First-principles data

| crystal | space group | system | experiment | theory | remark | result |
|---|---|---|---|---|---|---|
| ZnSnO2 | Pca21 | - | - | HSE | - | net magnetic moment μ 0.00 μ_B/atom |
| Ta2Ge3 | I4/mmm | - | - | PET-OMat-S (machine-learned potential) | - | lowest zone-center optical phonon frequency (negative if imaginary) 79.95 cm^-1 |
| V4Ru4Rh5 | I4/m | - | - | r²SCAN | - | absorptive part of the interband relative permittivity at 3 eV 29; absorptive part of the interband relative permittivity at 5 eV 6.9 |
| Ca4MgNb3N8 | R-3m | - | - | r²SCAN | - | average atomic basin volume of calcium from Bader analysis 11.2 Å^3; average atomic basin volume of magnesium from Bader analysis 4.8 Å^3; average atomic basin volume of niobium from Bader analysis 10.4 Å^3; average atomic basin volume of nitrogen from Bader analysis 14.2 Å^3 |
| SrCu2Ga3 | P6/mmm | - | - | r²SCAN | - | occupation n_3d per Cu atom 9.7; centroid of the occupied Cu 3d PDOS (EF = 0) -3.38 eV; occupation n_4s per Ga atom 1.2; centroid of the occupied Ga 4s PDOS (EF = 0) -6.62 eV; occupation n_4p per Ga atom 2.6; centroid of the occupied Ga 4p PDOS (EF = 0) -3.21 eV |
| Pb2ZnO2I2 | C2/m | - | - | r2SCAN shifted to the HSE06 gap with spin–orbit coupling | - | 589 nm index of refraction with vibration direction nearly normal to (001) 2.54; refractive index along the b axis at 589 nm 2.68; index of refraction at 589 nm along a principal axis tilted 5° from a 2.94 |
| GaSe | C2/m | Se-site Br (Br_Se), site 4i at 0.04 0 0.33, in the growth that favours it most | - | r2SCAN+rVV10 with HSE06 band edges | - | formation energy with the Fermi level at midgap 0.72 eV |
| Na2TlBiIBr5 | P1 | - | - | GGA-PBEsol | - | B0 16 GPa |
| Na2HfMn2As2O2 | I4/mmm | - | - | r²SCAN | - | formation enthalpy -1.67 eV per atom |
| zinc-blende HgSe | F-43m | +1% biaxial strain in the (110) plane | unstrained HgSe (F-43m): highest zone-centre phonon 133 cm⁻¹ (90 K, Raman scattering) | PET-OMat-S (machine-learned potential) | without LO-TO splitting | ω_max(Γ) 111 cm^-1 |
| kyawthuite (BiSbO4) | C2/c | - | highest zone-centre phonon 783 cm⁻¹ (powder, Raman) | vdW-DF2 | without LO-TO splitting | ω_max(Γ) 656 cm^-1 |
| ScPdAuAg | I-4m2 | neutral interstitial H atom (H_i), 32-atom cell | - | r²SCAN | - | largest displacement magnitude among host-lattice atoms 0.060 Å |
| Fm-3m CaS(100) on I4/mmm SrO2(001) | - | - | - | r2SCAN+rVV10 | - | interfacial work of separation 0.414 J/m²; minimum interfacial distance 2.53 Å; interface dipole potential 0.327 eV |
| C8H9N3S | P21 | - | volume 9.56 Å³/atom (113 K, diffraction) | r2SCAN+rVV10 | - | volume 9.2 Å3/atom |
| ZrMn2O6 | P-31m | - | - | SevenNet-0 (machine-learned potential) | not the ground state; without LO-TO splitting | ω_max(Γ) 669 cm^-1 |
| NaBa4B3N6 | Im-3m | - | - | r²SCAN | - | rms atomic displacement of sodium per Cartesian direction at 298 K 0.124 Å; rms atomic displacement of barium per Cartesian direction at 298 K 0.111 Å; rms atomic displacement of boron per Cartesian direction at 298 K 0.097 Å; rms atomic displacement of nitrogen per Cartesian direction at 298 K 0.116 Å |
| Sc4Pd2CuAl | R-3m | - | - | r²SCAN | - | ρλ along the worst axis 16.0 ×10⁻¹⁶ Ω m² |
| orthorhombic CsPbBr3 | - | -1.6% uniaxial strain along [010] | - | GGA-PBEsol | - | median ħω of optical transitions 5.731 eV; strain energy 0.587 meV/atom; σ_uniaxial (tensile > 0) -0.305 GPa |
| Na3POS3 | Cmc21 | at 300 K | - | r²SCAN | - | median group velocity of heat-carrying phonons 2.3 km s⁻¹ |
| TmPaN2Se | I4mm | - | - | r²SCAN | 4f levels left out | E above hull 1 meV/atom; ρ_calc 9.36 g/cm3 |
| NpNi2Si2 | I4/mmm | +2.25% biaxial strain in the (110) plane, other dimensions held | - | PBEsol+SOC | - | mean density of states in a window of roughly ±0.4 eV centred on EF 1.541 states/eV per atom; highest spin moment of any atom 3.074 Bohr magnetons; max. abs. orbital moment on a single atom 3.335 Bohr magnetons |
| MoSeTe | Pnnm | free-standing 2D crystal, 1 layer | - | HSE06+D3 | - | energy of cleavage 0.34 J/m² |
| ZrI2Br | Cmcm | - | - | r2SCAN+rVV10 | - | N(EF) including spin-orbit coupling 0.14 per eV per atom |
| Na2Pb2O3 | C2/m | - | - | r2SCAN+rVV10 | - | E above hull 39 meV/atom; cohesion energy 3.81 eV per atom; ρ_calc 6.90 g/cm3; DFT+SOC formation energy -1.325 eV per atom |